DFT results

When LiZrNO (space group P-6m2) is calculated with DFT (r2SCAN), the atomic volume is 12 A^3/atom.

When Ca2Ge3Ir4Sc (space group #115) is calculated with DFT (r2SCAN), the atomic volume is 18 A^3/atom.

We ran PET-OMat-S (machine-learned potential) on N6ScTi5 (space group #12) (P = 4 GPa) and found that its atomic volume is 10 A^3/atom.

When CSbV2 (space group #194) is calculated with hybrid DFT (HSE06), the atomic volume is 13 A^3/atom.

We ran optB88-vdW on beta-LiSn (space group #141) and found that its atomic volume is 22 A^3/atom. When LiSn (P2/m) is measured, the volume is 20.53 Å³/atom (diffraction).

We ran DFT (LDA) on CsK2LaI6 (space group R3) and found that its atomic volume is 47 A^3/atom.

When tantalum nitride (space group #194) is calculated with rSCAN, the atomic volume is 11 A^3/atom. Experiment gives TaN (P6/mmm) a volume of 11.28 Å³/atom (diffraction).

We ran EAM (force field) on AlCo3Ti2 (space group #65) and found that its atomic volume is 14 A^3/atom.

We ran DFT (r2SCAN) on GeRh2 (space group #225) and found that its atomic volume is 15 A^3/atom. Experimentally, GeRh2 (Pnma) has a volume of 13.73 Å³/atom (diffraction).

When As2LaTi (space group #143) is calculated with r2SCAN+rVV10, the atomic volume is 24 A^3/atom.

We ran DFT-PBEsol on CsRhS2 (space group #12) and found that its atomic volume is 22 A^3/atom.

We ran DFT (r2SCAN) on GaMn2Rh3 (space group #65) and found that its atomic volume is 14 A^3/atom.